Simulation summary

r2SCAN0 gives β-magnesium molybdate a computed E$_g$ of 6.46 eV. Experimentally, it has an optical gap of 4.97 eV (the energy at which the edge's Urbach tails converge, from 100 to 500 K, by optical absorption, on a single crystal).
MS2 predicts that spinel-type potassium zinc cyanide has a computed E$_g$ of 6.61 eV.
HSE06 predicts that hexagonal scandium oxysulfide (Sc$_2$O$_2$S) (P6$_3$/mmc) has a computed E$_g$ of 3.18 eV.
r2SCAN+U+rVV10 predicts that 2H-barium nickelate (P6$_3$/mmc) has a computed E$_g$ of 1.95 eV.
HSE06 gives orthorhombic Ni$_3$Pd$_3$Pt$_2$ (Immm) a computed E$_g$ of 0.00 eV.
HSE06 gives tetragonal AgBa$_2$Pt$_3$Sn$_4$ (P-4m2) a computed E$_g$ of 0.00 eV.
HSE06+D3(BJ) predicts that monoclinic HfS$_4$Se$_4$Ti$_2$Zr (C2/m) (at 4 GPa) (remark: doubtful: the k-points may have missed a band edge, or a crossing of bands) has a computed E$_g$ of 0.20 eV.
r²SCAN gives orthorhombic FeGdSb$_3$ (Pbcm) a computed E$_g$ of 0.00 eV.
HSE06 predicts that tetragonal Ca$_2$Ge$_2$NiRu (P-4m2) has a computed E$_g$ of 0.00 eV.
PBEsol predicts that tetragonal C$_6$Ca$_2$Y (I4/mmm) has a computed E$_g$ of 0.00 eV.
HSE06 gives the (11-20) trigonal AuBiCuIn surface (P3m1) (6.5 Å film) a computed E$_g$ of 0.00 eV.
r²SCAN predicts that orthorhombic FeNiPtTi (Pmmm) has a computed E$_g$ of 0.00 eV.
r2SCAN+rVV10 gives monoclinic K$_2$MgNp$_2$S$_6$ (C2/m) a computed E$_g$ of 1.14 eV.
r²SCAN gives CoPtGe8 (C222) a computed E$_g$ of 0.00 eV.
HSE06+D3(BJ) gives orthorhombic C$_3$Se$_2$ (Cmce) a computed E$_g$ of 1.90 eV.
TM gives trigonal LaO$_6$SbSn (P-31c) a computed E$_g$ of 3.39 eV.
HSE06 predicts that cristobalite-type NOP (I2$_1$2$_1$2$_1$) (-2% biaxial strain in the (010) plane) has a computed E$_g$ of 6.61 eV.
HSE06 gives cubic CaO$_4$Y$_2$ (Fd-3m) a computed E$_g$ of 5.81 eV.
G0W0 with spin-orbit coupling gives orthorhombic AgGaSeTe (I2$_1$2$_1$2$_1$) a computed E$_g$ of 1.23 eV.
HSE06 predicts that C2H8Cl3CuN (P-1) has a computed E$_g$ of 2.78 eV.
HSE06 predicts that tetragonal EuNNi (P4$_2$/mmc) has a computed E$_g$ of 0.00 eV.
r²SCAN gives rhombohedral Cd$_2$MgS$_4$Zn (R3m) a computed E$_g$ of 1.97 eV.
HSE06 gives orthorhombic TaW$_3$ (Immm) (-1% biaxial strain in the (001) plane) a computed E$_g$ of 0.00 eV.
LDA gives monoclinic AlAs$_2$GaIn$_2$Sb$_2$ (Cm) (2 + 2 superlattice) a computed E$_g$ of 0.00 eV.
PBEsol predicts that monoclinic Hg$_3$SSe$_2$TeZn (Cm) has a computed E$_g$ of 0.00 eV.
HSE06 gives Cs2KNiF6 (I4/mmm) a computed E$_g$ of 2.95 eV.
PBE0 gives Ca6SeSTe4 (C2/m) a computed E$_g$ of 2.92 eV.
LDA predicts that hexagonal diamond silicon (-3.6% biaxial strain in the (11-20) plane, other dimensions held) has a computed E$_g$ of 0.00 eV. When unstrained Si (4-layer polytype, P63/mmc) is measured, the band gap is 1.2 eV (optical transmission).
HSE06 predicts that orthorhombic CaKO$_4$V (Cmcm) has a computed E$_g$ of 5.29 eV.
HSE06 gives C18H22Cl4N10O3Re2 (C2/m) a computed E$_g$ of 2.65 eV.
PBEsol predicts that cooperite (platinum(II) sulfide) (-0.75% biaxial strain in the (001) plane) has a computed E$_g$ of 0.50 eV. Experimentally, unstrained PtS (P42/mmc) has an optical gap of 0.8 eV (300 K, direct).
HSE06 predicts that the (101) tetragonal Pb$_2$SeTe surface (I4$_1$/amd) (11.2 Å film) has a computed E$_g$ of 1.26 eV. In the lab, bulk PbSe0.5Te0.5 (alloy, Fm-3m) shows a band gap of 0.3 eV (300 K, optical gap).